Calculated properties

| formula | space group | case | theory | remark | result | experiment |
|---|---|---|---|---|---|---|
| BaBi<sub>2</sub>O<sub>4</sub> | C2/m, monoclinic | Bi<sub>i</sub> | hybrid DFT (HSE06) | - | (+3/+1) thermodynamic transition level above the valence band edge 2.19 eV; (+3/+1) thermodynamic transition level below the conduction band edge 1.53 eV | - |
| CsH<sub>2</sub>PO<sub>3</sub> (cesium dihydrogen phosphite) | P2<sub>1</sub>/c, monoclinic | - | DFT (r2SCAN) | - | cell volume per atom 16.2 Å^3/atom | volume = 16.09 Å³/atom (150 K, diffraction) |
| Pb<sub>2</sub>ZrTiO<sub>6</sub> (PZT 50/50) | I4mm, tetragonal | interstitial lead (Pb<sub>i</sub>) diffusion, ion charge: 2, path: the easiest | HSE06 on a learned potential's paths | - | diffusion barrier 0.02 eV | - |
| Bi<sub>15</sub>Po<sub>2</sub>O<sub>16</sub>Cl<sub>15</sub> | P4mm, tetragonal | - | r2SCAN+rVV10 | - | modulus of rigidity (G) 31 GPa; Young's modulus E 77 GPa | - |
| LaPtPb<sub>2</sub>Si | I4mm, tetragonal | - | PET-OMat-S (machine-learned potential) | - | cell volume per atom 25.2 Å^3/atom | - |
| Ca2CuAl3 | P63/mmc | - | DFT (r2SCAN) | - | interband imaginary permittivity ε″ at 3 eV 11; interband imaginary permittivity ε″ at 5 eV 6.1 | - |
| Ti<sub>3</sub>Bi | Cmcm, orthorhombic | no spin | DFT (r2SCAN) | - | crystal density 7.91 g/cc; cohesive energy E<sub>c</sub> 4.23 eV per atom; N(E<sub>F</sub>) 1.134 per eV per atom | - |
| P-6m2 WN(10-12) on I-4 ZnAl<sub>2</sub>Se<sub>4</sub>(100) | - | - | r2SCAN+rVV10 with HSE06 band edges | this method failed a lab check: a barrier's change between two metals on one substrate | φ<sub>Bn</sub> 1.91 eV; φ<sub>Bp</sub> 1.32 eV | - |
| Ni2PtGa | I-4m2 | - | DFT (r2SCAN) | the magnetic order is undecided | magnetization M 0.25 μB/atom | - |
| Zn7Mo16TcO56 | P1 | - | DFT (r2SCAN) | the magnetic order is undecided | magnetization M 0.04 μB/atom | - |
| HfNbN | P4/nmm, tetragonal | - | DFT (r2SCAN) | - | DOS at the Fermi level 0.49 per eV per atom | - |
| AgInGeO<sub>4</sub> | I-4, tetragonal | - | r2SCAN shifted to the HSE06 gap | - | calculated excess of the optical onset over the energy gap 0.38 eV; E<sub>onset</sub> (direct absorption, α = 10/μm) 4.34 eV; direct absorption coefficient at 589 nm 0.00 per μm; maximum theoretical PV efficiency for a 0.5-micrometer-thick absorber (direct absorption only) 7.8 % | - |
| KNaTiO3 | C2/c | - | DFT (r2SCAN) | - | hull distance 0.0 meV atom⁻¹; cohesive energy E<sub>c</sub> 5.20 eV per atom; crystal density 3.07 g/cc | - |
| NbAg<sub>3</sub>Zn<sub>2</sub> | P4/mmm, tetragonal | - | DFT (r2SCAN) | - | cell volume per atom 16.1 Å^3/atom | - |
| Nb<sub>3</sub>V<sub>5</sub>O<sub>20</sub> | P4, tetragonal | - | r2SCAN+U | - | bulk modulus 41 GPa | - |
| YAgMo<sub>2</sub>O<sub>8</sub> (silver yttrium molybdate) | C2/m, monoclinic | - | DFT (r2SCAN) | - | m<sub>e</sub>* at 17° from a 1.8 m_e; effective electron mass at 17° to the ab-plane normal 2.1 m_e; electron mass parallel to the b-axis 5.6 m_e | - |